Simulation summary

With r2SCAN, we obtain for monoclinic Sr3Ge3Si (C2/m) a DOS at the Fermi level of 0.34 per eV per atom.

Calculations on interstitial H in chalcopyrite CuBSe2 (I-42d) (in the growth that favours it most) with r2SCAN with HSE06 band edges yield an E_f(q = +1, E_F = E_VBM) of 1.50 eV and an E_f(q = -1, E_F = E_VBM) of 2.54 eV.

Experimentally, BaCuSeF (P4/nmm) has a band gap of 3.0 eV (optical measurement). Calculations on BaCuSeF (P4/nmm) with revPBE+D3 yield a theoretical E_gap of 1.48 eV.

With r2SCAN, we obtain for tetragonal PdGa8 (I4/mmm) a hyperbolic spectral bandwidth Δ(ħω) of 0.00 eV and a mean interband ε″ (800–2500 nm) of 79.